| formula | space group | system | functional | remark | result | lab value |
|---|---|---|---|---|---|---|
| BaMg4In8 | I4/mmm | - | r²SCAN | - | superconducting temperature at other mu star (0.10) 1.9 K; superconducting temperature at other mu star (0.16) 0.80 K | - |
| AgIn2LaBi2 | P-3m1 | - | PBEsol | - | density of states within about 0.2 eV of the Fermi level 0.581 states/eV per atom | - |
| Sc2FeRuRh4B2 | P4/mbm | - | r²SCAN | - | elastic constant (C11) 356 GPa; elastic constant (C12) 153 GPa; elastic constant (C13) 135 GPa; elastic constant (C33) 395 GPa; elastic constant (C44) 109 GPa; elastic constant (C66) 122 GPa | - |
| TiCoPtAl | I-4m2 | - | PBEsol | - | formation energy -0.79 eV per atom | - |
| TiV5 | - | (110) film, about 14 Å thick ({211} on the underlying cubic axes), with Nb for the outermost V | LDA | - | work function 3.49 eV | - |
| CdI2-type silicon(IV) sulfide | - | - | rev-vdW-DF2 | - | volume 18.2 Å³ per atom | SiS2 (I-42d): volume = 21.34 Å³/atom (diffraction) |
| CuScZrSe4 | Imma | at T = 600 K | r²SCAN | - | frequency below which heat is carried in 100 nm grains (50%) 42 cm-1; frequency below which heat is carried in 100 nm grains (90%) 130 cm-1 | - |
| BaIrIn2 | Cmcm | - | r²SCAN | - | elastic constant (C11) 99.2 GPa; elastic constant (C12) 28.6 GPa; elastic constant (C13) 73.5 GPa; elastic constant (C22) 52.8 GPa; elastic constant (C23) 30.1 GPa; elastic constant (C33) 97.5 GPa | - |
| ZnScGaS3Te | P1 | - | r²SCAN | - | density 3.752 g/cm³; mean distance to the nearest neighbour 2.363 Å; lattice constant a 5.704 Å; lattice constant b 5.972 Å; lattice constant c 6.542 Å; mean distance from S to its 3 nearest neighbours 2.367 Å | - |
| NaLiMnS2 | Cm | - | r²SCAN | - | shear modulus (Hill average) 23.81 GPa; Young's modulus (Hill average) 59.77 GPa; largest spin moment on one atom 4.266 μB; Poisson's ratio (Hill average) 0.255; longitudinal speed of sound in a polycrystal 5.263 km/s; transverse speed of sound in a polycrystal 3.017 km/s | - |
| AgZnGa(11-20) | P3m1 | 7.3 Å thick | PBEsol | - | density of states within about 0.2 eV of the Fermi level 0.395 states/eV per atom | - |
| Sn2Sb(301) | I41/amd | - | r2SCAN+rVV10 | - | surface energy 0.56 J/m² | - |
| Ca2AlSbO6 | C2/m | - | PBEsol | doubtful | hole mass (harmonic mean over directions) 1.600 m_e | - |
| Zr3RuO | Cmcm | - | r²SCAN | - | mean interband ε2 from 800 to 2500 nm 37 | - |
| SrRuF6 | P-1 | - | r2SCAN and HSE06 | - | strongest infrared line 589 cm-1; strongest infrared line's intensity 592 km/mol; total infrared intensity 2175 km/mol; highest polar longitudinal frequency 684 cm-1 | - |
| SnP4O12 | C2/c | - | r²SCAN | - | field gradient Vzz (Sn) -5.79 ×10²¹ V/m²; field gradient's asymmetry (Sn) 0.58 | - |
| Ag3SnTe3 | R-3 | (01-12) surface | r2SCAN+rVV10 | - | work function 5.07 eV | - |
| HgBe2Te3(100) | Pmn21 | - | r2SCAN+rVV10 | - | surface energy 0.35 J/m² | - |
| Y2IrNi | Amm2 | - | PET-OMat-S (machine-learned potential) | - | volume 21.0 Å³ per atom | - |
| KHoS2(10-14) [R-3m]/InN(10-10) [P63mc] interface | - | - | r2SCAN+rVV10 | - | work of separation 0.92 J/m²; shortest distance across 2.32 Å; interface dipole -0.73 eV | - |
| Zr2GeN | P63/mmc | isolated Zn impurity | r²SCAN | - | heat of solution of Zn 0.16 eV; heat of solution of Zn at saturation 0.22 eV; change of volume by one atom of Zn -0.3 Å³ | - |
| Rb3Ca2UTe6 | C2/m | - | HSE06 | - | calculated least direct gap 1.62 eV | - |
| K2WO3S | C2/m | - | r²SCAN | - | mean Bader basin volume (K) 20.0 Å³; mean Bader basin volume (W) 12.5 Å³; mean Bader basin volume (O) 18.7 Å³; mean Bader basin volume (S) 35.2 Å³ | - |
| Y2Al3 | Cmcm | - | rMS-RPBEl | - | density of states within about 0.2 eV of the Fermi level 0.747 states/eV per atom | - |
| LuHCl | R-3m | two-dimensional (2D) nanosheet, 3 layers thick | vdW-DF-cx | - | cleavage energy 0.35 J/m² | - |
| Ba4MnSb3O12 | Im-3m | - | r2SCAN+U | metallic, and in good metals electrons carry most of the heat | bulk over shear modulus 1.69; longitudinal sound speed 6.05 km/s; transverse sound speed 3.48 km/s; mean sound speed 3.87 km/s; Debye temperature 474 K; minimum lattice thermal conductivity 1.2 W/(m K) | - |
| BeGeAsP | I212121 | holes | r2SCAN + SOC | The undoped crystal's own electrons and holes change the coefficient by 10 μV/K or more up to 10¹⁸ per cm³ at 900 K, and the second set's often at heavier doping and lower temperature too. Those values hang on the gap, and on giving electrons and holes the same relaxation time. r2SCAN usually makes a gap too narrow. HSE06 gives these bands a gap of 1.32 eV | Seebeck coefficient at 600 K (doping 1e+18 per cm³) 563 μV/K; Seebeck coefficient at 600 K (doping 1e+19 per cm³) 368 μV/K; Seebeck coefficient at 600 K (doping 1e+20 per cm³) 194 μV/K; Seebeck coefficient at 600 K (doping 1e+21 per cm³) 72 μV/K | - |
| La4Mg2N4S | P-3m1 | - | r2SCAN+rVV10, from the optical spectrum | - | plasma energy of the free electrons 3.58 eV | - |
| LaAg3Sb2 | P-3m1 | +3.38% shear strain between [1-100] and [11-20] | WC | - | calculated band gap 0.00 eV | - |
| YTi2Fe9 | R-3m | neutral Fe vacancy (10-fold site), 36-atom cell | r²SCAN | doubtful | mean outward shift of the defect site's first shell of neighbours -0.017 Å; largest shift of a host atom 0.169 Å | - |
| K2PdAs2 | Cmcm | - | r2SCAN+rVV10 | - | nearest neighbours (As–As) 2.41 Å; nearest neighbours (Pd–As) 2.51 Å; nearest neighbours (K–Pd) 3.28 Å; nearest neighbours (K–As) 3.30 Å | - |
| ordered CdS0.25Se0.75 | Pm | under biaxial strain of +1.6% in the (001) plane | r²SCAN | - | lowest optical phonon at the zone centre (negative if imaginary) 36.71 cm⁻¹ | - |